Simulation summary

B2 ScRu; r2SCAN meta-GGA; TCR at 300 K 0.37 % per K; resistivity ρ at T = 77 K 0.97 μΩ cm; electrical resistivity ρ at 300 K of a 8 nm wire oriented along the most favourable of the three axes 12 μΩ cm; current-weighted electron mean free path at 300 K 11 nm; Drude lifetime τ_D at T = 300 K 13 fs; electronic thermal conductivity from the Wiedemann–Franz law at 300 K 110 W m-1 K-1
VMoF6 in Fm-3m; r²SCAN+U shifted to the HSE06 gap; long-wavelength refractive index 1.50; high-frequency dielectric constant 2.24; n(589 nm) 1.51; E_onset (direct absorption, α = 1/μm) 3.69 eV; calculated offset of the absorption onset above the band gap 1.38 eV; E_onset (direct absorption, α = 10/μm) 5.24 eV
PbMgO3 in R3c; r2SCAN meta-GGA; hole effective mass m_h* in the (001) plane 2.8 m₀; m*_h,∥c 3.3 m₀
FeIr4In3 in P4/mmm, biaxially strained by -1.2% in the (001) plane; DFT-LDA (remark: doubtful); MCA energy (positive for easy-axis anisotropy) 0.639 meV per atom; K_u 6.725 MJ/m³
RhSeF in P3m1, at 300 K; r²SCAN+rVV10; median v_g of heat-carrying phonons along the direction of lowest κ 1.2 km/s; median lifetime of heat-carrying phonons along the direction of lowest thermal conductivity 33 ps
C14 MoBe2; r²SCAN+rVV10; net magnetic moment μ 0.00 μB per atom
Ag2Mg3F8 in C2/m; r2SCAN meta-GGA; m_e* at 7° from the (100) plane normal 0.57 m₀; effective electron mass m*_e (⊥ to that direction) 0.61 m₀
wurtzite AlN in P63mc, Be on Al's site next to C on N's site; r2SCAN meta-GGA; acceptor ionization energy (-/0) 1.18 eV; (2-/-) defect level above the top of the valence band 2.41 eV
YMgCu4 in F-43m; r2SCAN meta-GGA; volume 15.3 Å³/atom
Zr2ON2 in P1, native Zr interstitial (Zr_{i}), at the chemical potential limit most favorable to the defect; r²SCAN with HSE06 band edges (remark: further charges may be stable); formation energy in the +4 charge state with the Fermi level at the valence band maximum -1.07 eV; formation energy in the +2 charge state with the Fermi level at the valence band maximum 2.26 eV; formation energy in the +1 charge state with the Fermi level at the valence band maximum 4.45 eV; formation energy in the 0 charge state with the Fermi level at the valence band maximum 6.97 eV
Rb2MgTiS4 in I-4; r²SCAN+rVV10; electron effective mass m_n* (density of states) 2.4 m₀; 300 K effective density of conduction-band states N_C 9.1e+19 cm⁻³; energy difference between the first and second conduction bands 0.08 eV; effective mass of a hole (m*_h) 6.4 m₀; DOS effective mass m*_DOS (holes) 15 m₀; effective density of states for holes at T = 300 K 1.4e+21 cm⁻³
PbCdF4 in P4/mmm; r2SCAN meta-GGA; ΔE(VB1–VB2) 1.67 eV
ordered CaIn1.5Ga0.5 in P3m1; r2SCAN meta-GGA; imaginary part of the interband dielectric function at 3 eV 16; imaginary part of the interband dielectric function at 5 eV 3.6
KBe2B2O4(BO3) in Pmn21; r2SCAN meta-GGA; volume 11.2 Å³/atom [experiment: volume = 11.23 Å³/atom (293 K, diffraction)]
Co3Ir in P63/mmc; OFR2; largest atom-resolved magnetic moment 1.56 μ_B; magnetization 1.27 T; Fermi-level spin polarization magnitude 0.00 %; lowest energy among non-FM spin configurations, referenced to FM 17 meV per magnetic atom
TiWSi in Pnma; r2SCAN meta-GGA; single-crystal elastic constant C11 334 GPa; single-crystal elastic constant C12 167 GPa; single-crystal elastic constant C13 114 GPa; single-crystal elastic constant C22 280 GPa; single-crystal elastic constant C23 138 GPa; single-crystal elastic constant C33 431 GPa
LiAcNpO5 in C2/c, Mössbauer hyperfine parameters of 237Np; r2SCAN meta-GGA; neptunium isomer shift referenced to NpAl2 -63 mm/s
Ca8PdAg2 in C2/m; r2SCAN meta-GGA; CIE 1976 lightness 85; CIELAB a* -3; yellowness (b*) 13; metric chroma C*_ab 13
CuInHfSe2S in Cmcm; r2SCAN meta-GGA; electron effective mass m_n* (density of states) 0.78 m₀; 300 K effective density of conduction-band states N_C 1.7e+19 cm⁻³; energy difference between the first and second conduction bands 0.04 eV; effective mass of a hole (m*_h) 0.41 m₀; DOS effective mass m*_DOS (holes) 0.48 m₀; effective density of states for holes at T = 300 K 8.3e+18 cm⁻³
Ac2ReO5 in I4/m; r2SCAN meta-GGA; occupation n_6d per Ac atom 1.0; band center ε_6d − E_VBM of occupied Ac states -3.55 eV; occupation n_5f per Ac atom 0.4; band center ε_5f − E_VBM of occupied Ac states -2.86 eV; occupation n_5d per Re atom 4.6; band center ε_5d − E_VBM of occupied Re states -4.26 eV
Sr5Mg4NiMn6Pt4O30 in C2/m; HSE06 hybrid DFT; calculated minimum vertical gap between the valence and conduction bands 3.02 eV
Ca2RhCu3 in R-3m; r2SCAN meta-GGA; ⟨ε_2^inter⟩ (λ = 800–2500 nm) 38.0; ⟨σ_abs⟩/V over the 700–1350 nm band for a small sphere in H₂O 5.1 μm² per μm³; ⟨σ_abs⟩/V over the 400–700 nm band for a small sphere in H₂O 19.9 μm² per μm³
Ba3Mg3In8 in Immm; r2SCAN meta-GGA; single-crystal elastic constant C11 77.4 GPa; single-crystal elastic constant C12 31.5 GPa; single-crystal elastic constant C13 17.6 GPa; single-crystal elastic constant C22 57.9 GPa; single-crystal elastic constant C23 24.0 GPa; single-crystal elastic constant C33 65.0 GPa
FeScF6 in R-3; HSE06 hybrid DFT; calculated minimum vertical gap between the valence and conduction bands 5.61 eV